Computed values

- hexagonal B2Ta: r²SCAN electronic DOS in a window of about ±0.2 eV centered on the Fermi energy 0.330 states/eV per atom, average Fermi velocity 8.981 10⁵ m/s
- CuSe2Ti in P-3m1: GGA-PBE largest local moment 0.42 μB, μ_0M_s 0.09 T, abs(P(EF)) 21 %
- I3Rb in Cmcm: rev-vdW-DF2 ΔEf -0.74 eV atom⁻¹; vs experiment: I3Rb (Pnma): formation enthalpy = -82.8 kcal/mol (298 K)
- Ti3Rh9Pt6H2 in C222: r²SCAN calculated electronic band gap 0.00 eV
- Na2AgBi in R3m: r²SCAN atomic volume 26.0 Å³/atom
- BaCrRuH6 in C2/c: r²SCAN ΔEf -0.29 eV atom⁻¹
- CsCuZrS3 in Cmcm: GGA-PBE ΔEf -1.30 eV atom⁻¹
- AlNb3Ru2 in P4/mmm: PET-OMat-S (machine-learned potential) atomic volume 16.5 Å³/atom
- HfZrSnSe6 in P312, sheet, 1 layer: PET-OMat-S+D3(BJ) (machine-learned potential) cleavage energy Ecl 0.39 J m-2
- Li3Pd2Pt4Ta3 in Cm: r²SCAN crystal density 14.21 g/cm^3, E_coh per atom 5.48 eV atom⁻¹, electronic density of states at the Fermi level N(EF) 0.49 per eV per atom
- beta-O2Pb in P42/mnm: r²SCAN atomic volume 14.2 Å³/atom; vs experiment: volume = 13.88 Å³/atom (diffraction)
- GeH4N2 in Cmc21: r2SCAN+rVV10 ΔEf -0.24 eV atom⁻¹